hexagonal LaCl3: calculated and measured properties

### Formation energy
| source | value | notes |
|---|---|---|
| PET-OMAD-S+D3(BJ) (machine-learned potential) | -2.089 eV/atom | calculated |
| DFT-HSE06 | -2.638 eV/atom | calculated |
| r2SCAN0 | -2.894 eV/atom | calculated |
| PET-OMat-S+D3(BJ) (machine-learned potential) | -2.761 eV/atom | calculated |
| PET-OMat-S (machine-learned potential) | -2.629 eV/atom | calculated |
| DFT-PBEsol | -2.498 eV/atom | calculated |
| MS0 | -2.611 eV/atom | calculated |
| PET-OMAD-S (machine-learned potential) | -2.008 eV/atom | calculated |
| vdW-DF-cx | -2.671 eV/atom | calculated |
| DFT-r2SCAN | -2.795 eV/atom | calculated |
| r2SCAN+rVV10 | -2.871 eV/atom | calculated |
| r2SCAN+D3(BJ)-ATM | -2.858 eV/atom | calculated |
| DFT-PBE | -2.473 eV/atom | calculated |
| DFT (LDA) | -2.677 eV/atom | calculated |
| experiment | -1104 kJ/mol, or -2.861 eV/atom | formation enthalpy |
| experiment | -1072 kJ/mol, or -2.778 eV/atom | formation enthalpy, powder, average of published experimental values |
| experiment | -1072.2 kJ/mol, or -2.7782 eV/atom | formation enthalpy, 298 K |

### Density
| source | value | notes |
|---|---|---|
| r2SCAN0 | 3.79 g/cm³ | calculated |
| DFT-r2SCAN | 3.788 g/cm³ | calculated |
| DFT-PBE | 3.722 g/cm³ | calculated |
| DFT-HSE06 | 3.77 g/cm³ | calculated |
| DFT-PBEsol | 3.954 g/cm³ | calculated |
| r2SCAN+rVV10 | 3.87 g/cm³ | calculated |
| experiment | 3.79 g/cm³ | hexagonal |
| experiment | 3.842 g/cm³ | hexagonal, 293 K |
| experiment | 3.82 g/cm³ | - |

### Heat capacity at 300 K
| source | value | notes |
|---|---|---|
| DFT-PBEsol | 96.48 J/(K mol LaCl3) | calculated |
| experiment | 24.76 cal/(mol K) | heat capacity, 298 K |
| experiment | 23.43 cal/(mol K) | heat capacity, 298.15 K, adiabatic calorimetry |
| experiment | 98.13 J/(mol K) | heat capacity, 298 K |
| experiment | 23.48 cal/(mol K) | heat capacity, 300.11 K, adiabatic calorimetry |

### Band gap
| source | value | notes |
|---|---|---|
| DFT (LDA) | 3.99 eV | calculated |
| DFT-HSE06 | 5.76 eV | calculated |
| PBEsol+SOC | 3.93 eV | calculated |
| rSCAN | 4.54 eV | calculated |
| DFT-r2SCAN | 4.43 eV | calculated |
| GW (G0W0 from PBEsol) | 7.12 eV | calculated |
| DFT-PBEsol | 4.03 eV | calculated |
| MS0 | 4.59 eV | calculated |
| revPBE+D3 | 3.81 eV | calculated |
| r2SCAN0 | 6.83 eV | calculated |
| r2SCAN+D3(BJ) | 4.44 eV | calculated |
| PBE0 | 6.45 eV | calculated |
| DFT-PBE | 3.78 eV | calculated |
| GW (G0W0 from PBE) | 7.25 eV | calculated |
| experiment | 6.53 eV | optical gap, 10 K, luminescence excitation spectrum |
| experiment | 7.0 eV | - |

### Bulk modulus
| source | value | notes |
|---|---|---|
| PET-OMAD-S (machine-learned potential) | 25.18 GPa | calculated |
| DFT-PBEsol | 36.32 GPa | calculated |
| r2SCAN+rVV10 | 38.1 GPa | calculated |
| DFT-r2SCAN | 35 GPa | calculated |
| DFT-PBE | 31.66 GPa | calculated |
| RPBE | 28.67 GPa | calculated |
| experiment | 30.1 GPa | - |